First-principles data

TlNa2As (space group Fm-3m, cubic) | r2SCAN | bulk modulus B_0 32 GPa
SrSi2 (space group P-3m1, trigonal) | r2SCAN | bulk modulus B_0 60 GPa [experiment: SrSi2 (SrSi2 type, P4332): bulk modulus = 50.3 GPa]
RhLuO3 perovskite | r2SCAN | average volume per atom 11.1 Å^3/atom
AlIn2P3 (space group I-4m2, tetragonal) | LDA | average volume per atom 23.0 Å^3/atom
NaPF6 (space group Fm-3m, cubic), ε_biax = +3% in the (001) plane | CHGNet 0.3.0 (machine-learned potential) | average volume per atom 16.1 Å^3/atom [experiment: unstrained NaPF6 (Fm-3m): volume = 13.79 Å³/atom (diffraction)]
chalcopyrite InCuTe2 | PBE0 | calculated band gap E_g 1.35 eV [experiment: band gap = 1.0 eV]
La3Ca (110) (space group Pm-3m, cubic) | PBE | surface energy γ 0.74 J/m^2
RbK2Mo3As3 (space group P21/m) | r2SCAN | average volume per atom 28.6 Å^3/atom
Cd2Tl5F13 (space group I4/mmm, tetragonal) | r2SCAN | average volume per atom 16.1 Å^3/atom
InAuPdSb (space group P3m1, trigonal) | PET-OMAD-S (machine-learned potential) | average volume per atom 21.0 Å^3/atom
Hg3Rb2Te4 (space group Ibam, orthorhombic) | r2SCAN+rVV10 | average volume per atom 36.5 Å^3/atom
Hf4BeN5 (space group R3m, rhombohedral) | r2SCAN | average volume per atom 11.2 Å^3/atom
2H-AlN | r2SCAN | formation energy per atom -1.64 eV/atom [experiment: formation enthalpy = -318 kJ/mol (hexagonal, 298 K)]
fcc La (space group Fm-3m, cubic) | PBE | DOS within ~0.2 eV of E_F 1.935 states/eV per atom | avg. Fermi velocity v_F 3.920 10⁵ m/s | polarization-averaged intraband plasma energy 5.292 eV | product of resistivity and electron mean free path, averaged over directions 7.947 10⁻¹⁶ Ω m²
BeScB (space group P63/mmc, hexagonal) | r2SCAN | average volume per atom 11.7 Å^3/atom
TiAl3-type Ga3Nb, biaxially strained by +1.5% in the (001) plane, cell otherwise fixed | r2SCAN | E_strained − E_unstrained 7.718 meV atom⁻¹ | mean biaxial stress (tension positive) 5.042 GPa
HfN (space group P63/mmc, hexagonal) | r2SCAN | calculated band gap E_g 0.00 eV [experiment: HfN (Fm-3m): band gap = 0 eV (a metal, no gap)]
CoLi6OF6 (space group I4/mmm, tetragonal) | r2SCAN+U | net spin moment 0.00 μB/atom
Sn2GaAgO6 (space group R3, rhombohedral), neutral interstitial Sn, 40-atom supercell, referenced to the pure elements | SevenNet-l3i5 (machine-learned potential) | formation energy E_f 3.61 eV
ZnCd2BeSe4 (space group Pm, monoclinic), ε_biax = +0.75% in the (100) plane | PBE | electron band mass 0.11 m_0
InZnCa (space group P63/mmc, hexagonal) | r2SCAN | net spin moment 0.00 μB/atom
antifluorite Li2S (space group Fm-3m) | PBEsol+SOC | electron band mass 0.39 m_0
TiO2 (space group P21/c, monoclinic) | r2SCAN | ρ_calc 4.30 g cm⁻³ | ΔE vs. competing phases 13 meV atom⁻¹ | atomisation energy per atom 6.77 eV/atom [experiment: TiO2 (rutile, P42/mnm): density = 4.2 g/cm³ (specific gravity), cohesive energy = 6.6 eV per atom]
PdRb2F6 (space group Fm-3m, cubic) | GW (G₀W₀@PBE) | calculated smallest direct gap 6.090 eV